Cl3 Cr1 Rb1 (C2/c) | r2SCAN+U+rVV10 | magnetic transition temperature from mean-field theory (MFT) 168 K | asymptotic Curie temperature -172 K | bandwidth of spin-wave excitations 22 meV
Mg5 Rh6 Tl1 (Immm) | r²SCAN | rigidity modulus 66 GPa | modulus of elasticity in tension 169 GPa
Fe3 Ni2 Pd1 (Cmmm) | r²SCAN | small-sphere absorption in water over the 400–700 nm range 13 μm²/μm³ | small-sphere absorption in water over the 700–1350 nm range 5.5 μm²/μm³
In2 Na2 Se1 Te3 (C2) | r2SCAN+rVV10 | m_h at 6° to [100] 0.34 m_0 | m_h* (∥ b) 1.2 m_0 | effective mass of holes at 6° to the ab-plane normal 1.3 m_0
Pt₃In₀.₅Zn₀.₅ (Pm3̄m), random mixed crystal | r²SCAN | mean nearest-neighbour Pt–In distance 2.82 Å | mean nearest-neighbour Pt–Zn distance 2.77 Å
Cu1 O2 Rb3 (P2₁/c) | r2SCAN shifted to the HSE06 gap | refractive index at 589 nm at 3° to the c axis 1.81 | refractive index for 589 nm light polarised parallel to the b-axis 1.83 | index of refraction at 589 nm approximately perpendicular to the bc-plane 1.83
B8 MgTe, holes | HSE06 + spin-orbit coupling | Seebeck coefficient (1e+18 cm⁻³ doping, 900 K) 644 μV/K | Seebeck coefficient (1e+19 cm⁻³ doping, 900 K) 450 μV/K | Seebeck coefficient (1e+20 cm⁻³ doping, 900 K) 260 μV/K | Seebeck coefficient (1e+21 cm⁻³ doping, 900 K) 108 μV/K
Bi3 Sb1 (Pmm2) | r2SCAN+rVV10 | interband ε_2 at 0.5 eV 128 | interband ε_2 at 0.75 eV 87 | interband ε_2 at 1 eV 72 | interband ε_2 at 1.25 eV 54 | interband ε_2 at 1.5 eV 47 | interband ε_2 at 2 eV 44
Hg4 Mg1 Te5 (I4̄m2), holes | r2SCAN + spin-orbit coupling (remark: The undoped crystal's own electrons and holes change the coefficient by 10 μV/K or more up to 10¹⁹ per cm³ at 300 K, up to 10¹⁹ at 600 K and up to 10²⁰ at 900 K, and the second set's often at heavier doping and lower temperature too. Those values, of which some even have their sign reversed, hang on the gap, and on giving electrons and holes the same relaxation time. r2SCAN can close a real gap. HSE06 gives these bands a gap of 0.22 eV) | Seebeck coefficient (1e+18 cm⁻³ doping, 900 K) -65 μV/K | Seebeck coefficient (1e+19 cm⁻³ doping, 900 K) -8 μV/K | Seebeck coefficient (1e+20 cm⁻³ doping, 900 K) 181 μV/K | Seebeck coefficient (1e+21 cm⁻³ doping, 900 K) 82 μV/K
Sr2Ni(SeO3)3 (P-1), (001) surface, ending in O over Se, O, O and O | r2SCAN+U | magnetization integrated within the sphere around each topmost Ni atom 1.66 μ_B
Ba1 O4 Rb2 Sn1 (I4̄) | r²SCAN | number of electrons in occupied 5p states per Sn atom 1.0 | occupied Sn 5p band centre relative to the VBM -2.13 eV | number of electrons in occupied 2p states per O atom 5.2 | occupied O 2p band centre relative to the VBM -0.92 eV
Ba2IrBiN (P4/mmm) | r2SCAN+rVV10 | average Bader charge of Ba 1.30 e | average Bader charge of Ir -0.14 e | average Bader charge of Bi -1.22 e | average Bader charge of N -1.23 e
Ag2 Cu1 In2 (C2/m), (010) biaxial strain, ε = +3% | r²SCAN | atomic volume 19.3 Å³ per atom
amorphous SiO₂, Cr-for-Si substitution | HSE06 (remark: this method missed its lab check; a learned potential made the glass; HSE06 spreads holes too much in silica; often inside a band) | 1σ site-to-site variation in the vertical trap level above E_V, charge state change -1 to -2 0.16 eV
orthorhombic Bi₂SiO₅ (Cmc2₁), (100) biaxial strain, ε = -1.5% | HSE06 | theoretical band-gap energy 4.21 eV
Ag3IrF6 (P21/c) | r2SCAN shifted to the HSE06 gap | theoretical offset of the absorption onset above the band gap 0.63 eV | photon energy hν at the 10 per micron onset of direct absorption 4.64 eV | direct-transition absorption coefficient α(589 nm) 0.063 per μm | ideal solar cell efficiency η (thickness L = 0.5 μm, direct absorption) 10.3 %
Al8 Sr1 Y3 (P3m1) | r²SCAN | resistivity–mean free path product along the worst axis 18.4 ×10⁻¹⁶ Ω m²
Ba4 Ca3 Sr4 (C2/m) | r²SCAN | d_NN(Sr–Sr) 3.99 Å | distance between the nearest strontium and calcium atoms 4.00 Å | distance between the nearest barium and strontium atoms 4.18 Å | distance between the nearest barium and calcium atoms 4.19 Å
silicon carbide (110) [F4̄3m]/orthorhombic sodium magnesium fluoride (001) interface | r2SCAN+rVV10 with HSE06 band edges | valence band offset (film relative to the substrate) 6.13 eV | conduction band offset (film relative to the substrate) -1.25 eV
BaZn2Ga6 (P4/mmm) | r²SCAN | theoretical band-gap energy 0.00 eV
Ca1 H2 O7 P2 (C2/c), S-for-O substitution, 4e Wyckoff site, (x, y, z) = (0, 0.53, 0.25) | r2SCAN with HSE06 band edges (remark: further charges may be stable) | trap level E_t − E_v (+2/+1) 0.44 eV | trap depth E_c − E_t (+2/+1) 7.26 eV | trap level E_t − E_v (+1/0) 1.29 eV | trap depth E_c − E_t (+1/0) 6.41 eV
Sb on ZnSe(001) | r²SCAN | areal energy density of the interface 0.687 J m-2
B1 SrS | HSE06 | theoretical minimum vertical gap between the valence and conduction bands 3.97 eV | theoretical band gap including spin-orbit coupling 3.40 eV [lab value: smallest direct gap = 4.83 eV (NaCl structure, 2 K, at X), band gap = 4.1 eV]
Al4 Pd1 Si1 (R3̄m) | PET-OMat-S (machine-learned potential) | formation enthalpy -0.31 eV atom⁻¹